First-principles data

formula; space group; system; functional; remark; result; measured
(Ta0.25Fe0.75)2B; No. 140; chemically disordered alloy; DFT (r2SCAN); -; formation energy -0.20 eV/atom; -
TaNb3C4; Cmmm; (201) surface; DFT (r2SCAN); -; specific surface energy 1.60 J m⁻²; -
B7N2P4As; No. 160; -; DFT (r2SCAN); -; lowest zone-center optical phonon frequency (negative if imaginary) 102.5 cm-1; -
ZrRh6Al5; No. 65; -; DFT (r2SCAN); -; "optical reflectivity R at 450 nm 43 %; optical reflectivity R at 550 nm 44 %; optical reflectivity R at 633 nm 48 %; optical reflectivity R at 650 nm 48 %"; -
Ca2MnWO6; P21/c; (001) surface, ending in half a plane of Ca over O, O, O, MnW, O, O, O, 2 Ca and O; r²SCAN+U; -; outward displacement of the outermost Ca atoms relative to the slab centre -0.34 Å; -
V2RuGe; No. 40; -; DFT (r2SCAN); -; "number of 4p electrons per germanium atom in filled states 3.1; occupied Ge 4p band center relative to the Fermi level -4.46 eV"; -
Y2ScGe2(101) slab; No. 127; 9.1 Å thin film; DFT (PBEsol); -; vacuum work function 3.30 eV; -
Hf2NbRh; P4/mmm; -; DFT (r2SCAN); metallic, and in good metals electrons carry most of the heat; "Pugh's ductility index (B/G) 3.39; speed of longitudinal sound waves 4.18 km s⁻¹; shear wave velocity 1.92 km s⁻¹; Debye-averaged speed of sound 2.17 km s⁻¹; Debye temperature θ_D 244 K; glass limit of κ_lat 0.64 W/m·K"; -
Nb3SiN; Cmcm; -; DFT (r2SCAN); -; "main component V_zz of the EFG tensor at Si -1.11 ×10²¹ V/m²; EFG asymmetry parameter η at the Si site 0.67; main component V_zz of the EFG tensor at N -1.63 ×10²¹ V/m²; EFG asymmetry parameter η at the N site 0.65; absolute value of the nuclear quadrupole coupling constant of nitrogen 0.803 MHz; highest pure quadrupole resonance frequency of nitrogen 0.733 MHz"; -
InAs; No. 186; cell parameters taken from InSb; DFT (PBEsol); -; "modulus of rigidity (Hill average) 20.72 GPa; VRH Young's modulus 44.11 GPa; elastic stiffness coefficient c11 46.49 GPa; elastic stiffness coefficient c12 4.33 GPa; elastic stiffness coefficient c13 0.16 GPa; elastic stiffness coefficient c33 49.52 GPa"; unstrained InAs (F-43m): shear modulus = 29.5 GPa (isotropic average of measured elastic constants), Young's modulus = 74 GPa
Ruddlesden-Popper Ba2SnO4; I4/mmm; interstitial Sn; hybrid DFT (HSE06); -; "charge-state transition level (2+/4+) referenced to the VBM 1.85 eV; charge-state transition level (2+/4+) under the CBM 2.52 eV; charge-state transition level (2−/1−) referenced to the VBM 3.93 eV; charge-state transition level (2−/1−) under the CBM 0.44 eV"; -
La8AsP3Te4; No. 166; -; r²SCAN+rVV10; -; "absorption cross section per unit volume of a small sphere in water from 400 to 700 nm 7.5 μm²/μm³; absorption cross section per unit volume of a small sphere in water from 700 to 1350 nm 17 μm²/μm³"; -
Sc2IrSn; No. 123; -; DFT (r2SCAN); -; "G-modulus 42.1 GPa; tensile modulus 111 GPa; negative ratio of transverse to axial strain 0.32; ρ 8.46 g/cc; bulk modulus of elasticity 101 GPa; elastic anisotropy index Aᵁ 0.60"; -
Hf2MoAl; P4/mmm; -; DFT (r2SCAN); -; "N_5d(E_F) of Hf in states/(eV·Hf atom) 0.42; N_4d(E_F) of Mo in states/(eV·Mo atom) 0.76; N_3p(E_F) of Al in states/(eV·Al atom) 0.29"; -
GaNbSi22O48; No. 1; -; r²SCAN+rVV10; -; calculated E_gap 4.62 eV; -
KV3O7; C2/m; -; hybrid DFT (HSE06); -; largest sphere-integrated V moment magnitude 0.72 μB; -
Cmce BaSiN2(010) on Pnma MoO3(100); -; -; r²SCAN+rVV10 with HSE06 band edges; -; "barrier height for holes going from the film to the substrate 2.40 eV; barrier height for electrons going from the substrate to the film 3.34 eV"; -
Mg2Ga2Sn; No. 127; -; DFT (r2SCAN); -; "spectral extent of optical hyperbolicity 0.00 eV; mean ε2 over 800–2500 nm (interband only, no Drude term) 75"; -
Ba2CoFe2O7; No. 113; -; r²SCAN+U; -; magnetization M 0.42 μ_B/atom; -
Cu(111)–anti-anatase-type Mo2N(101) interface; -; -; r²SCAN+rVV10; -; "work of separation (WoS) 2.74 J m⁻²; work of adhesion (lesser of the work of separation and twice the metal surface energy) 2.74 J m⁻²; equilibrium contact angle 61.3 deg; equilibrium interface separation d_eq 1.77 Å"; -
Mg21.7Al17.4Si4.3O56.5 glass; -; -; r²SCAN+rVV10; a learned potential made the glass; "Cahill-Pohl lower limit to the thermal conductivity at 300 K 1.3 W/m·K; high-temperature limit of the Cahill-Pohl minimum thermal conductivity 1.7 W/m·K; P-wave velocity V_P 7.26 km s⁻¹; v_T 3.97 km s⁻¹"; -
BaSrS2; No. 166; -; r²SCAN+rVV10; -; "average on-site force constant of Ba 81 N/m; average on-site force constant of Sr 78 N/m; average on-site force constant of S 71 N/m"; -
Fe2P-type Mn2P; -; -; r²SCAN with spin–orbit coupling; -; "MAE density 0.20 MJ/m³; E_MAE 0.023 meV per magnetic atom; μ₀H_a 0.39 T; magnetic hardness parameter κ 0.39; theoretical (BH)_max 279 kJ/m³; magnetic polarization J (spin only) 1.28 T"; -
Y4GaSe3; No. 65; -; DFT (r2SCAN); -; mean ε2 over 800–2500 nm (interband only, no Drude term) 14; -